Computed values

| formula | symmetry | case | functional | remark | phonon-limited resistivity at 300 K [μΩ cm] | experiment |
|---|---|---|---|---|---|---|
| hexagonal ZrNiSiH | P6̄m2 | - | GGA-PBEsol | - | 34 | - |
| tetragonal Ti₂Cu | I4/mmm | - | r²SCAN | - | 27 | - |
| L12 TiZn₃ | - | - | r²SCAN | - | 19 | - |
| TaW2MoC4 | Pmm2 | - | GGA-PBEsol | - | 19 | - |
| AlB2-type ScB₂ | - | - | GGA-PBEsol | - | 8 | resistivity = 15 μΩ cm (295 K) |
| rock-salt LaS | - | - | r²SCAN | - | 18 | resistivity = 25 μΩ cm (295 K) |
| hexagonal MgB₂ | - | - | r²SCAN | - | 7 | resistivity = 10 μΩ cm (AlB2 type, 300 K, clean sample) |
| orthorhombic NbWC | Pmn2₁ | - | GGA-PBEsol | - | 18 | - |
| BaGa3Al | I-4m2 | - | r²SCAN | - | 28 | - |
| rhombohedral TiBH | R3̄m | - | GGA-PBEsol | - | 8 | - |
| hexagonal LuB₂ | P6/mmm | fixed MgB₂ cell | r²SCAN | - | 7 | - |
| rhombohedral MgMo₃N₄ | R3̄m | - | GGA-PBEsol | - | 26 | - |
| L12 Ni₃Ge | Pm3̄m | uniaxially strained by +2.4% along [111] | GGA-PBEsol | doubtful | 39 | - |
| NbWAl6 | Cmmm | - | GGA-PBEsol | - | 68 | - |
| cubic TaNbMo₂ | Fm3̄m | - | r²SCAN | - | 5 | - |
| rock-salt ZrC | - | uniaxially strained by +3% along [110] | GGA-PBEsol | - | 17 | unstrained ZrC (Fm-3m): resistivity = 42 μΩ cm (298 K) |